First-principles data

When Li2MgNi3H9 (lithium magnesium nickel hydride) (space group #164) is calculated with TM, the DOS within ~0.4 eV of E_F is 0.141 states/eV per atom.
We ran optB88-vdW on Hf(i)^0 in Hf2CSi (space group #194) (32-atom cell) and found that its DOS within ~0.4 eV of E_F is 0.383 states/eV per atom.
When ZrAgAl intermetallic (space group #194) is calculated with DFT-HSE06, the DOS within ~0.4 eV of E_F is 0.619 states/eV per atom.
We ran DFT-PBEsol on Y4BiTe3 (yttrium bismuth telluride) (space group #47) and found that its DOS within ~0.4 eV of E_F is 0.503 states/eV per atom and its energy difference ΔE with respect to the I4/mmm ordered configuration is 1.387 meV per atom.
When rock-salt CrN (space group Fm-3m) is calculated with AM05, the DOS within ~0.4 eV of E_F is 0.935 states/eV per atom, the spin polarization near the Fermi level is 60.74 % and the maximum local spin moment is 2.350 μ_B. As measured, CrN (Fm-3m) has an ordered moment of 2.4 μB (for Cr, in the orthorhombic phase below the Néel point, by neutron diffraction).
When TaMnCrS6 (tantalum manganese chromium sulfide) (space group #8) is calculated with rVV10, the DOS within ~0.4 eV of E_F is 0.295 states/eV per atom, the spin polarization near the Fermi level is 27.42 %, the max. Γ phonon freq. (computed cell) is 376.4 cm-1 and the maximum local spin moment is 2.901 μ_B.
When a neutral In vacancy in IrZnIn2 (space group P63/mmc) (32-atom cell) is calculated with DFT-r2SCAN, the DOS within ~0.4 eV of E_F is 0.301 states/eV per atom.
When Nb4S6TeSe (space group #6) is calculated with vdW-DF2, the DOS within ~0.4 eV of E_F is 0.708 states/eV per atom.